crystal, space group, system, functional, remark, result, experiment
Co12GdB6, "R-3m, #166", -, r²SCAN, -, field gradient Vzz (Gd) -2.96 ×10²¹ V/m²; field gradient's asymmetry (Gd) 0.00; quadrupole coupling size (Gd) 91.0 MHz; highest NQR line (Gd) 45.5 MHz; field gradient Vzz (B) 0.71 ×10²¹ V/m²; field gradient's asymmetry (B) 0.66, -
ilmenite-type MgSiO3, -, -, vdW-DF2, -, bulk modulus 179 GPa, "bulk modulus 212 GPa (ilmenite, Brillouin scattering)"
Zr2SeS3, "C2/m, #12", -, r2SCAN+rVV10 and r2SCAN, -, strongest infrared line 138 cm-1; strongest infrared line's intensity 1407 km/mol; total infrared intensity 4704 km/mol; highest polar longitudinal frequency 338 cm-1, -
Cu2SiSeS2, "Imm2, #44", -, r²SCAN, -, highest polar longitudinal frequency 571 cm-1, -
cubic Dy2O3, -, -, r²SCAN, -, elastic constant (C11) 231 GPa; elastic constant (C12) 119 GPa; elastic constant (C44) 76.5 GPa, -
AuPbAs, P3m1, -, HSE06, without LO-TO splitting, highest zone-center phonon frequency 169 cm⁻¹, -
ScAg2In, Fm-3m, -, r²SCAN, -, formation energy -0.34 eV per atom, -
C19H19FeN, "P21, #4", -, r2SCAN+rVV10, -, energy above hull 175 meV/atom; cohesive energy 5.01 eV/atom; density 1.47 g/cm³, -
In3AgP2Te2, "P-4m2, #115", "tellurium-on-phosphorus antisite defect, in the growth regime where the defect forms most readily", r2SCAN+rVV10 with HSE06 band edges, -, formation energy with Fermi level in mid gap 0.31 eV, -
Sc3Co2Si3, Cmcm, -, r²SCAN, -, rms displacement along one axis at 0 K (Sc) 0.045 Å; rms displacement along one axis at 0 K (Co) 0.041 Å; rms displacement along one axis at 0 K (Si) 0.047 Å, -
Hf2PSe2, "R-3m, #166", -, r2SCAN+D3(BJ), -, lowest optical phonon at the zone centre (negative if imaginary) 74.40 cm⁻¹, -
TaS2, "R3m, #160", layer: kind 2 of 2, r2SCAN+rVV10, -, exfoliation energy 24.3 meV/Å²; exfoliation energy 78 meV/atom; layer states at Fermi level 0.58 per eV per atom; layer work function 5.94 eV; layer net moment 0.70 μB per formula unit, -